Calculations on rhombohedral barium titanate (+1.5% uniaxial strain along [0001]) with PBEsol yield a cell length a of 5.625 Å, a cell length c of 7.027 Å, a density of 6.033 g/cm3, an average nearest-neighbor distance of 2.058 Å, a shortest Ba nearest-neighbour distance of 2.772 Å and a longest Ba–neighbour distance in the first coordination sphere of 2.931 Å. When unstrained BaTiO3 (R3m) is measured, a = 5.654, c = 6.954 Å (diffraction). When unstrained BaTiO3 (tetragonal, P4mm) is measured, the density is 6.01 g/cm³ (single crystal).
With PBEsol, we obtain for antifluorite potassium selenide a cell length a of 7.602 Å, a density of 2.376 g/cm3, an average nearest-neighbor distance of 3.292 Å, a shortest K nearest-neighbour distance of 3.292 Å and a longest K–neighbour distance in the first coordination sphere of 3.292 Å. As measured, it has a = 7.68 Å (fluorite, X-ray diffraction) and a density of 2.29 g/cm³ (cubic, 298 K).
With LDA, we obtain for Hf$_{5}$C$_{3}$Si$_{2}$ in C2/m, No. 12 (at 3 GPa) a cell length a of 5.567 Å, a b lattice parameter of 3.215 Å, a cell length c of 15.83 Å, a density of 11.62 g/cm3, an average nearest-neighbor distance of 2.332 Å and a mean radius of the first coordination shell around the hafnium site of 2.245 Å.
With PBEsol, we obtain for beta1-trinickel silicide a cell length a of 3.461 Å, a density of 8.177 g/cm3, an average nearest-neighbor distance of 2.447 Å, a shortest Ni nearest-neighbour distance of 2.447 Å and a longest Ni–neighbour distance in the first coordination sphere of 2.447 Å. Experimentally, it has a = 3.5 Å (L1_2) and a density of 7.87 g/cm³.
With PBEsol, we obtain for calcium fluoride (CaF$_{2}$) in Fm$\bar{3}$m, No. 225 a cell length a of 5.425 Å, a density of 3.248 g/cm3 and an average nearest-neighbor distance of 2.349 Å. Experimentally, it has a = 5.45 Å and a density of 3.18 g/cm³ (CaF2 type).
With PBEsol, we obtain for gallium phosphide (GaP) a cell length a of 5.436 Å, a density of 4.163 g/cm3, an average nearest-neighbor distance of 2.354 Å, a shortest Ga nearest-neighbour distance of 2.354 Å and a longest Ga–neighbour distance in the first coordination sphere of 2.354 Å. Measurements on it find a = 5.45 Å (zincblende, table headed low temperature) and a density of 4.13 g/cm³ (theoretical density).
Calculations on TiNi$_{2}$Sn in Fm$\bar{3}$m, No. 225 with PBEsol yield a cell length a of 6.038 Å, a density of 8.567 g/cm3, an average nearest-neighbor distance of 2.615 Å, a shortest Sn nearest-neighbour distance of 2.615 Å and a longest Sn–neighbour distance in the first coordination sphere of 2.615 Å. In the lab, TiNi2Sn (Fm-3m) shows a = 6.095 Å (full-Heusler cubic, powder) and a density of 8.35 g/cm³ (AlCu2Mn type, powder, X-ray density).
With PBEsol, we obtain for CrSi2 in P6422 a cell length a of 4.367 Å, a cell length c of 6.316 Å, a density of 5.167 g/cm3 and an average nearest-neighbor distance of 2.453 Å. Experiment gives CrSi2 (P6422) a = 4.422 Å and a density of 4.99 g/cm³ (298 K, X-ray density).
With PBE, we obtain for Ge$_{7}$Sn in P3m1, No. 156 (-1.5% biaxial strain in the (0001) plane) a cell length a of 4.092 Å, a cell length c of 13.68 Å, a density of 5.248 g/cm3, an average nearest-neighbor distance of 2.503 Å, a shortest Sn nearest-neighbour distance of 2.588 Å and a longest Sn–neighbour distance in the first coordination sphere of 2.686 Å.
With PBEsol, we obtain for rhombohedral antimony in R$\bar{3}$m, No. 166 (at 2 GPa) a cell length a of 4.280 Å, a cell length c of 10.81 Å, a density of 7.076 g/cm3, an average nearest-neighbor distance of 2.913 Å, a shortest Sb nearest-neighbour distance of 2.913 Å and a longest Sb–neighbour distance in the first coordination sphere of 3.218 Å. When Sb (alpha (grey), rhombohedral, R-3m) at ambient pressure is measured, the density is 6.68 g/cm³ (298 K). When Sb (rhombohedral, R-3m) at ambient pressure is measured, a = 4.307, c = 11.273 Å (hexagonal axes).
With PBEsol, we obtain for beryllium (Be) in P6$_{3}$/mmc, No. 194 (at 5 GPa) a cell length a of 2.223 Å, a cell length c of 3.523 Å, a density of 1.984 g/cm3, an average nearest-neighbor distance of 2.180 Å, a shortest Be nearest-neighbour distance of 2.180 Å and a longest Be–neighbour distance in the first coordination sphere of 2.223 Å. Experimentally, Be (P63/mmc) at ambient pressure has a density of 1.86 g/cm³ (fiber). Experimentally, Be (hcp, P63/mmc) at ambient pressure has a = 2.27, c = 3.59 Å (298 K).
With PBEsol, we obtain for hcp cadmium a cell length a of 2.965 Å, a cell length c of 5.486 Å, a density of 8.937 g/cm3, an average nearest-neighbor distance of 2.965 Å, a shortest Cd nearest-neighbour distance of 2.965 Å and a longest Cd–neighbour distance in the first coordination sphere of 3.233 Å. Measurements on it find a = 2.979, c = 5.617 Å (293 K) and a density of 8.65 g/cm³ (hexagonal, 298 K).